Crystal, Space group, System, Theory, Remark, Result, measured
KS2Y, R-3m, -, GW (G0W0 from r2SCAN), -, calculated band gap 4.13 eV, "KS2Y (R-3m): band gap = 4.01 eV (doped, band edge in photoluminescence excitation)"
CaN2, I4/mmm, -, PBEsol with the coupling to phonons, -, Sommerfeld constant γ 4.13 mJ/(mol K²), -
BiSb3Se4Te2, Pm, "sheet, 2 layers", PET-MAD-S 1.6+D3(BJ) (machine-learned potential), -, energy of cleavage 0.34 J/m^2, -
N2TiZn, P63mc, -, DFT-HSE06, -, calculated smallest direct gap 2.43 eV, -
Cl6CsP, C2/c, -, r2SCAN+rVV10, -, highest Γ-point phonon frequency without LO–TO splitting 466 1/cm; dominant Raman peak position (120–400 cm⁻¹ window) 343 1/cm; Raman scattering efficiency of the strongest peak in the 120–400 cm⁻¹ range 678.1 10⁻⁹ per cm and steradian; differential Raman cross-section per unit volume summed over all non-LO lines between 120 and 400 cm⁻¹ 990.6 10⁻⁹ per cm and steradian; peak area of the strongest Raman mode in the 120–400 cm⁻¹ region normalized to the area of the entire spectrum 64 %, -
Sc2FeH2, I4/mmm, "double counting: fixed, kelvin: 600", PBEsol+DMFT at 600 K with a fixed double counting, -, "magnetic-ion character at the poorer band edge in DMFT, set to 0 if gapless or if a wide band determines the gap 0.0 %", -
KN3Ti2, P-3m1, -, DFT-PBEsol, -, density 4.26 g/cm^3, -
CrTi2MoO8, Imm2, -, DFT-PBE, -, maximum local moment m_max 2.20 μ_B; volume magnetization μ0M 0.00 T; energy of the lowest non-ferromagnetic order relative to the ferromagnetic state -36.8 meV per magnetic atom, -
BrGaY2, P-3m1, -, DFT-r2SCAN, the magnetic order is undecided, maximum local moment m_max 0.18 μ_B; volume magnetization μ0M 0.06 T; modulus of the electron spin polarization P(EF) 6 %; energy of the lowest non-ferromagnetic order relative to the ferromagnetic state 1.7 meV per magnetic atom, -
RaLu2O4, Cmcm, -, DFT-HSE06, -, V/N 15.6 Å³ per atom, -
C2TaTiV, R3m, -, PET-OMat-S (machine-learned potential), -, formation energy per atom -0.61 eV atom⁻¹, -
CFeMgNi6, F-43m, -, DFT-r2SCAN, -, formation energy per atom -0.07 eV atom⁻¹, -